DFT results

When AlB2-type yttrium diboride (YB2) is calculated with PBEsol, the lowest optical phonon at the zone centre (negative if imaginary) is 355.9 cm⁻¹, the mean linear thermal expansion coefficient at 300 K is 5.913 10⁻⁶/K, the thermal expansion coefficient across the c axis at 300 K is 5.142 10⁻⁶/K, the thermal expansion coefficient along the c axis at 300 K is 7.455 10⁻⁶/K, the mean Grüneisen parameter at 300 K is 1.206 and the heat capacity at constant pressure at 300 K is 54.78 J/(mol K). In the lab, it shows a linear thermal expansion coefficient of 9.4 10⁻⁶/K (in the basal plane, 300 to 900 K) and a linear thermal expansion coefficient of 8.5 10⁻⁶/K (AlB2 type, along c, 293 to 873 K).
We ran PBEsol on rutile MgF2 (P42/mnm) (at 3 GPa) and found that its entropy at 298.15 K is 56.16 J/(mol K). In experiments on MgF2 (rutile, P42/mnm) at ambient pressure, the standard entropy is 57.2 J/(mol K) (298 K).
When B27 titanium monosilicide (TiSi) is calculated with PET-OMAD-S (machine-learned potential), the lowest optical phonon at the zone centre (negative if imaginary) is 171.5 cm⁻¹, the mean linear thermal expansion coefficient at 300 K is 8.441 10⁻⁶/K, the mean Grüneisen parameter at 300 K is 1.515, the heat capacity at constant pressure at 300 K is 42.64 J/(mol K) and the entropy at 298.15 K is 41.02 J/(mol K). In experiments on it, the linear thermal expansion coefficient is 8.82 10⁻⁶/K (orthorhombic), the heat capacity is 45.4 J/(mol K) (298 K) and the standard entropy is 49 J/(mol K) (orthorhombic, 298 K).
We ran a learned potential, harmonic, at constant volume, on a structure that the potential relaxed and DFT didn't on ordered Mg₀.₇₅Zn₀.₂₅S (Pmn2₁) and found that its harmonic heat capacity at 298 K by a learned potential is 43.8 J/(mol K).
We ran PBEsol on ZrAg2Cd (Fm-3m) and found that its lowest optical phonon at the zone centre (negative if imaginary) is 112.2 cm⁻¹, its mean linear thermal expansion coefficient at 300 K is 12.96 10⁻⁶/K, its mean Grüneisen parameter at 300 K is 2.105, its heat capacity at constant pressure at 300 K is 100.32 J/(mol K) and its entropy at 298.15 K is 167.80 J/(mol K).
We ran PET-OMAD-S (machine-learned potential) on B1 sodium bromide (NaBr) and found that its mean linear thermal expansion coefficient at 300 K is 40.63 10⁻⁶/K, its mean Grüneisen parameter at 300 K is 1.656, its heat capacity at constant pressure at 300 K is 51.54 J/(mol K) and its entropy at 298.15 K is 86.72 J/(mol K). In the lab, it shows a linear thermal expansion coefficient of 42.3 10⁻⁶/K (300 K), a Grüneisen parameter of 1.733 (rock salt, 295 K), a heat capacity of 51.4 J/(mol K) (298 K) and a standard entropy of 86.82 J/(mol K) (single crystal, 298.15 K, low-temperature calorimetry).
When D022 tantalum trialuminide (TaAl3) is calculated with PET-OMAD-S (machine-learned potential), the lowest optical phonon at the zone centre (negative if imaginary) is 168.0 cm⁻¹, the mean linear thermal expansion coefficient at 300 K is 14.97 10⁻⁶/K, the thermal expansion coefficient across the c axis at 300 K is 14.55 10⁻⁶/K, the thermal expansion coefficient along the c axis at 300 K is 15.82 10⁻⁶/K, the mean Grüneisen parameter at 300 K is 2.329 and the heat capacity at constant pressure at 300 K is 91.44 J/(mol K). Measurements on it find a linear thermal expansion coefficient of 11.7 10⁻⁶/K.
We ran PET-MAD, harmonic (on a structure that the potential relaxed and DFT didn't) on cubic antiperovskite Sr₃SbN (element: Sr) and found that its ratio of the lowest phonon gap's upper edge to its lower (1 if there is no gap) by a learned potential is 1.12, its zero-point energy by a learned potential is 27.3 meV per atom, its vibrational entropy at 298 K by a learned potential is 198.0 J/(mol K), its harmonic heat capacity at 298 K by a learned potential is 117.5 J/(mol K), its mean frequency of Sr's vibrations by a learned potential is 108 cm⁻¹ and its root-mean-square displacement of Sr along one axis at 298 K by a learned potential is 0.118 Å.
When BaAg₂SnS₄ (barium silver tin sulfide) (I222) (element: Ba) is calculated with PBEsol, harmonic, at constant volume, the harmonic heat capacity at 298 K by PBEsol is 187.2 J/(mol K).
We ran PBEsol on CsRb2I3 (P-3m1) and found that its mean electronic relative permittivity is 3.409, its mean linear thermal expansion coefficient at 300 K is 54.20 10⁻⁶/K, its mean Grüneisen parameter at 300 K is 2.269, its heat capacity at constant pressure at 300 K is 165.24 J/(mol K), its entropy at 298.15 K is 360.06 J/(mol K) and its long-wavelength refractive index (mean over directions) is 1.847.
We ran a learned potential, harmonic, at constant volume, on a structure that the potential relaxed and DFT didn't on Bi₂MnO₆ (bismuth manganese oxide) (P312) and found that its harmonic heat capacity at 298 K by a learned potential is 174.6 J/(mol K).
When rock-salt LaTe (Fm-3m) is calculated with PBEsol with the coupling to phonons, the Sommerfeld coefficient γ is 5.08 mJ/(mol K²). In experiments on it, the Sommerfeld coefficient is 5.24 mJ/(mol K²) (NaCl type, separated from specific heat at medium temperatures).
When rocksalt lanthanum antimonide (LaSb) (Fm-3m) is calculated with PBEsol, quasi-harmonic to first order, at constant pressure, with the electrons' part, if any, the heat capacity at constant pressure at 300 K by PBEsol is 49.6 J/(mol K).
When Ta₂VB₆ (tantalum vanadium boride) (R-3m) is calculated with PET-OMAD-S (machine-learned potential), the mean linear thermal expansion coefficient at 300 K is 6.974 10⁻⁶/K, the mean Grüneisen parameter at 300 K is 1.688, the heat capacity at constant pressure at 300 K is 147.24 J/(mol K) and the entropy at 298.15 K is 127.62 J/(mol K).
We ran PET-OMat, harmonic, on a structure that the potential relaxed and DFT didn't on GdFe₂H₆ (gadolinium iron hydride) (Fm-3m) (element: H) and found that its ratio of the lowest phonon gap's upper edge to its lower (1 if there is no gap) by a learned potential is 1.22, its zero-point energy by a learned potential is 119.8 meV per atom, its vibrational entropy at 298 K by a learned potential is 130.5 J/(mol K), its mean frequency of H's vibrations by a learned potential is 875 cm⁻¹, its mean force constant of H by a learned potential is 57 N/m and its root-mean-square displacement of H along one axis at 0 K by a learned potential is 0.1647 Å.
When intermetallic Lu₂Ni₂Zn₁₅ (R-3m) is calculated with PBEsol, quasi-harmonic to first order, at constant pressure, with the electrons' part, if any, the heat capacity at constant pressure at 300 K by PBEsol is 475 J/(mol K).
We ran PET-OMAD-S (machine-learned potential) on rocksalt zirconium monocarbide (ZrC) (4 GPa) and found that its mean linear thermal expansion coefficient at 300 K is 4.747 10⁻⁶/K, its mean Grüneisen parameter at 300 K is 1.308, its heat capacity at constant pressure at 300 K is 37.80 J/(mol K) and its entropy at 298.15 K is 33.78 J/(mol K). Experimentally, ZrC (Fm-3m) at ambient pressure has a heat capacity of 38 J/(mol K). Experimentally, ZrC (cubic, Fm-3m) at ambient pressure has a standard entropy of 33.3 J/(mol K) (298 K). Experimentally, ZrC (face-centred cubic, Fm-3m) at ambient pressure has a linear thermal expansion coefficient of 6.74 10⁻⁶/K (ceramic).
We ran PET-OMAD-S (machine-learned potential) on Heusler InPd₂Lu and found that its lowest optical phonon at the zone centre (negative if imaginary) is 81.74 cm⁻¹, its mean linear thermal expansion coefficient at 300 K is 16.60 10⁻⁶/K, its mean Grüneisen parameter at 300 K is 2.558, its heat capacity at constant pressure at 300 K is 101.44 J/(mol K) and its entropy at 298.15 K is 181.04 J/(mol K).
We ran self-consistent phonons (a learned potential corrected by r2SCAN, on DFT's structure as the potential relaxed it when warm) on LaSr₂P₂H (P-3m1) (temperature: 300) and found that its vibrational entropy at 300 K by SCPH in a potential corrected to r2SCAN is 191.4 J/(mol K) and its temperature from which it is stable by SCPH in a potential corrected to r2SCAN is 0.0 K.
We ran a learned potential, quasi-harmonic to first order, at constant pressure, on a structure that the potential relaxed and DFT didn't on NdGdO₃ (neodymium gadolinium oxide) (P3m1) and found that its heat capacity at constant pressure at 300 K by a learned potential is 107.0 J/(mol K).
We ran PBEsol, quasi-harmonic to first order, at constant pressure on NbBe2B2 (I4/mmm) and found that its heat capacity at constant pressure at 300 K by PBEsol is 82.5 J/(mol K).
When ZrInN₂ (zirconium indium nitride) (P4/mmm) is calculated with PET-OMAD-S (machine-learned potential), the mean linear thermal expansion coefficient at 300 K is 10.84 10⁻⁶/K, the mean Grüneisen parameter at 300 K is 2.207, the heat capacity at constant pressure at 300 K is 85.84 J/(mol K) and the entropy at 298.15 K is 92.52 J/(mol K).
We ran PET-OMAD-S (machine-learned potential) on MgGeN2 (R3m) and found that its entropy at 298.15 K is 60.92 J/(mol K).
We ran a learned potential, quasi-harmonic to first order, at constant pressure, on a structure that the potential relaxed and DFT didn't on TiNb₂Ge₂ (titanium niobium germanide) (P4/mbm) and found that its heat capacity at constant pressure at 300 K by a learned potential is 115.5 J/(mol K).
We ran PBEsol, quasi-harmonic to first order, at constant pressure, with the electrons' part, if any on ZrBeP (zirconium beryllium phosphide) (P6₃/mmc) and found that its heat capacity at constant pressure at 300 K by PBEsol is 61.5 J/(mol K).
When Ta (Im-3m) is calculated with PBEsol, the mean linear thermal expansion coefficient at 300 K is 6.794 10⁻⁶/K, the mean Grüneisen parameter at 300 K is 1.807, the heat capacity at constant pressure at 300 K is 25.44 J/(mol K) and the entropy at 298.15 K is 41.21 J/(mol K). In the lab, it shows a linear thermal expansion coefficient of 6.5 10⁻⁶/K (body-centered cubic), a Grüneisen parameter of 1.66 (298 K, heat capacity taken from Debye model, expansion and bulk modulus), a heat capacity of 25.7 J/(mol K) (at STP) and a standard entropy of 41.5 J/(mol K) (298 K).
We ran a learned potential, quasi-harmonic to first order, at constant pressure, on a structure that the potential relaxed and DFT didn't on Cs₂RbAlF₆ (cesium rubidium aluminum fluoride) (Fm-3m) and found that its heat capacity at constant pressure at 300 K by a learned potential is 224 J/(mol K).
When Zr3TiC4 (Pm-3m) is calculated with PBEsol, the mean linear thermal expansion coefficient at 300 K is 6.114 10⁻⁶/K, the mean Grüneisen parameter at 300 K is 1.709, the heat capacity at constant pressure at 300 K is 150.64 J/(mol K) and the entropy at 298.15 K is 127.84 J/(mol K).
When half-Heusler SnAuSc (F-43m) is calculated with PBEsol, the lowest optical phonon at the zone centre (negative if imaginary) is 153.1 cm⁻¹, the mean linear thermal expansion coefficient at 300 K is 9.857 10⁻⁶/K, the mean Grüneisen parameter at 300 K is 1.685, the heat capacity at constant pressure at 300 K is 72.39 J/(mol K) and the entropy at 298.15 K is 109.56 J/(mol K).
When rocksalt hafnium mononitride (HfN) (Fm-3m) (12 GPa) is calculated with PET-OMAD-S (machine-learned potential), the mean linear thermal expansion coefficient at 300 K is 7.323 10⁻⁶/K, the mean Grüneisen parameter at 300 K is 2.286, the heat capacity at constant pressure at 300 K is 38.40 J/(mol K) and the entropy at 298.15 K is 41.54 J/(mol K). In experiments on HfN (Fm-3m) at ambient pressure, the heat capacity is 39.4 J/(mol K) (298.15 K) and the standard entropy is 45 J/(mol K) (298 K). In experiments on HfN (fcc, Fm-3m) at ambient pressure, the linear thermal expansion coefficient is 6.9 10⁻⁶/K.
We ran PBEsol, quasi-harmonic to first order, at constant pressure, with the electrons' part, if any on Th2Pd3Ge4 (Cmcm) and found that its heat capacity at constant pressure at 300 K by PBEsol is 224.1 J/(mol K).
We ran a learned potential, harmonic, at constant volume, on a structure that the potential relaxed and DFT didn't on ScReSi (scandium rhenium silicide) (P-62m) and found that its harmonic heat capacity at 298 K by a learned potential is 66.0 J/(mol K).